According to r²SCAN, hexagonal MnYGe3 (P6_3/mmc) has an E_above_hull of 116 meV/atom, an atomisation energy per atom of 4.18 eV/atom, an electronic density of states at the Fermi level N(EF) of 0.41 per eV per atom, an unenhanced Sommerfeld coefficient γ of 4.80 mJ/(mol K²) and a ρ of 6.42 g/cm³.

According to r2SCAN+U+rVV10, rhombohedral Co2K3Br8 (R-3m) has an E_above_hull of 85 meV/atom, an electronic density of states at the Fermi level N(EF) of 0.57 per eV per atom, an unenhanced Sommerfeld coefficient γ of 17.3 mJ/(mol K²) and a ρ of 3.49 g/cm³.

According to r²SCAN, Sr2Pt2O7 (Fd-3m) has an E_above_hull of 64 meV/atom, an atomisation energy per atom of 4.67 eV/atom, an electronic density of states at the Fermi level N(EF) of 0.22 per eV per atom, an unenhanced Sommerfeld coefficient γ of 5.7 mJ/(mol K²), a ρ of 7.82 g/cm³ and a ΔEf with SOC of -1.532 eV/atom.

At the r²SCAN level, orthorhombic Al8Ag3La3 (Immm) shows an E_above_hull of 56 meV/atom, an atomisation energy per atom of 3.92 eV/atom, an electronic density of states at the Fermi level N(EF) of 0.23 per eV per atom, an unenhanced Sommerfeld coefficient γ of 7.7 mJ/(mol K²) and a ρ of 5.39 g/cm³.

According to r²SCAN, Sn2AsP (Amm2) has an E_above_hull of 38 meV/atom, an atomisation energy per atom of 3.22 eV/atom, an electronic density of states at the Fermi level N(EF) of 0.27 per eV per atom, an unenhanced Sommerfeld coefficient γ of 2.52 mJ/(mol K²), a ρ of 6.02 g/cm³ and a ΔEf with SOC of -0.021 eV/atom.

According to r²SCAN, tetragonal Ir3MnLa2Ge4 (P-4m2) has an E_above_hull of 30 meV/atom, an atomisation energy per atom of 5.59 eV/atom, an electronic density of states at the Fermi level N(EF) of 0.56 per eV per atom, an unenhanced Sommerfeld coefficient γ of 13.1 mJ/(mol K²), a ρ of 10.49 g/cm³ and a ΔEf with SOC of -0.787 eV/atom.

At the r²SCAN level, orthorhombic InNbSb (Fddd) shows an E_above_hull of 112 meV/atom, an atomisation energy per atom of 3.96 eV/atom, an electronic density of states at the Fermi level N(EF) of 0.48 per eV per atom, an unenhanced Sommerfeld coefficient γ of 3.42 mJ/(mol K²), a ρ of 8.12 g/cm³ and a ΔEf with SOC of -0.168 eV/atom.

According to r²SCAN, hexagonal CoTiB (P-62m) has an E_above_hull of 17 meV/atom, an atomisation energy per atom of 5.88 eV/atom, an electronic density of states at the Fermi level N(EF) of 0.27 per eV per atom, an unenhanced Sommerfeld coefficient γ of 1.95 mJ/(mol K²) and a ρ of 6.44 g/cm³.

At the r²SCAN level, tetragonal Zn2FeMn (P4mm) shows an E_above_hull of 70 meV/atom, an atomisation energy per atom of 2.72 eV/atom, an electronic density of states at the Fermi level N(EF) of 0.37 per eV per atom, an unenhanced Sommerfeld coefficient γ of 3.52 mJ/(mol K²) and a ρ of 7.41 g/cm³.

According to r²SCAN, TaNbPt14 (P4/mmm) has an E_above_hull of 40 meV/atom, an atomisation energy per atom of 6.29 eV/atom, an electronic density of states at the Fermi level N(EF) of 0.78 per eV per atom, an unenhanced Sommerfeld coefficient γ of 29.6 mJ/(mol K²), a ρ of 20.16 g/cm³ and a ΔEf with SOC of -0.402 eV/atom.

At the r²SCAN level, tetragonal Ni9FeTa2 (P4/mmm) shows an E_above_hull of 70 meV/atom, an atomisation energy per atom of 5.41 eV/atom, an electronic density of states at the Fermi level N(EF) of 0.71 per eV per atom, an unenhanced Sommerfeld coefficient γ of 20.2 mJ/(mol K²), a ρ of 11.22 g/cm³ and a ΔEf with SOC of -0.205 eV/atom.

According to r²SCAN, rhombohedral Cu4CaP2 (R-3m) has an E_above_hull of 38 meV/atom, an atomisation energy per atom of 3.97 eV/atom, an electronic density of states at the Fermi level N(EF) of 0.19 per eV per atom, an unenhanced Sommerfeld coefficient γ of 3.08 mJ/(mol K²) and a ρ of 5.74 g/cm³.

According to r²SCAN, trigonal ZnCuP (P3m1) has an E_above_hull of 66 meV/atom, an atomisation energy per atom of 3.06 eV/atom, an electronic density of states at the Fermi level N(EF) of 0.17 per eV per atom, an unenhanced Sommerfeld coefficient γ of 1.20 mJ/(mol K²) and a ρ of 5.72 g/cm³.

At the r²SCAN level, orthorhombic Ag4Mg4Ba3 (Immm) shows an E_above_hull of 18 meV/atom, an atomisation energy per atom of 2.42 eV/atom, an electronic density of states at the Fermi level N(EF) of 0.55 per eV per atom, an unenhanced Sommerfeld coefficient γ of 14.4 mJ/(mol K²) and a ρ of 4.95 g/cm³.

According to r²SCAN, orthorhombic CoHf3B7 (Cmcm) has an E_above_hull of 94 meV/atom, an atomisation energy per atom of 6.94 eV/atom, an electronic density of states at the Fermi level N(EF) of 0.26 per eV per atom, an unenhanced Sommerfeld coefficient γ of 6.8 mJ/(mol K²), a ρ of 10.51 g/cm³ and a ΔEf with SOC of -0.833 eV/atom.

At the r²SCAN level, tetragonal Cu2TlSe2 (I4/mmm) shows an E_above_hull of 0.0 meV/atom, an atomisation energy per atom of 3.30 eV/atom, an electronic density of states at the Fermi level N(EF) of 0.44 per eV per atom, an unenhanced Sommerfeld coefficient γ of 5.20 mJ/(mol K²), a ρ of 7.64 g/cm³ and a ΔEf with SOC of -0.290 eV/atom. Experiment gives it a formation enthalpy of -118.6 kJ/mol (298 K, EMF of cells with a Cu+ solid electrolyte).

At the r²SCAN level, hexagonal Ga6Rh4La (P-6m2) shows an E_above_hull of 84 meV/atom, an atomisation energy per atom of 4.57 eV/atom, an electronic density of states at the Fermi level N(EF) of 0.39 per eV per atom, an unenhanced Sommerfeld coefficient γ of 10.2 mJ/(mol K²) and a ρ of 8.83 g/cm³.

At the r²SCAN level, monoclinic InPd2Sr2 (C2/c) shows an E_above_hull of 0.0 meV/atom, an atomisation energy per atom of 3.55 eV/atom, an electronic density of states at the Fermi level N(EF) of 0.31 per eV per atom, an unenhanced Sommerfeld coefficient γ of 3.65 mJ/(mol K²) and a ρ of 6.50 g/cm³.

At the r²SCAN level, monoclinic Ag6ZrSc (C2/m) shows an E_above_hull of 64 meV/atom, an atomisation energy per atom of 3.45 eV/atom, an electronic density of states at the Fermi level N(EF) of 0.47 per eV per atom, an unenhanced Sommerfeld coefficient γ of 8.80 mJ/(mol K²) and a ρ of 8.91 g/cm³.

According to r²SCAN, orthorhombic Sn3CuBa2 (Fmmm) has an E_above_hull of 4 meV/atom, an atomisation energy per atom of 3.58 eV/atom, an electronic density of states at the Fermi level N(EF) of 0.20 per eV per atom, an unenhanced Sommerfeld coefficient γ of 2.76 mJ/(mol K²), a ρ of 5.86 g/cm³ and a ΔEf with SOC of -0.629 eV/atom.

According to r²SCAN, Ti6GaSn (Amm2) has an E_above_hull of 21 meV/atom, an atomisation energy per atom of 4.60 eV/atom, an electronic density of states at the Fermi level N(EF) of 0.88 per eV per atom, an unenhanced Sommerfeld coefficient γ of 16.48 mJ/(mol K²), a ρ of 5.72 g/cm³ and a ΔEf with SOC of -0.324 eV/atom.

At the r²SCAN level, monoclinic Al3Zn2Y (C2/m) shows an E_above_hull of 110 meV/atom, an atomisation energy per atom of 3.25 eV/atom, an electronic density of states at the Fermi level N(EF) of 0.34 per eV per atom, an unenhanced Sommerfeld coefficient γ of 4.80 mJ/(mol K²) and a ρ of 4.67 g/cm³.

According to r²SCAN, monoclinic NiSi3 (P2_1/m) has an E_above_hull of 127 meV/atom, an atomisation energy per atom of 4.80 eV/atom, an electronic density of states at the Fermi level N(EF) of 0.28 per eV per atom, an unenhanced Sommerfeld coefficient γ of 2.64 mJ/(mol K²) and a ρ of 4.24 g/cm³.

At the r²SCAN level, hexagonal Sn3Rh6SrSb (P-6m2) shows an E_above_hull of 0.0 meV/atom, an atomisation energy per atom of 4.81 eV/atom, an electronic density of states at the Fermi level N(EF) of 0.35 per eV per atom, an unenhanced Sommerfeld coefficient γ of 9.2 mJ/(mol K²), a ρ of 9.67 g/cm³ and a ΔEf with SOC of -0.551 eV/atom.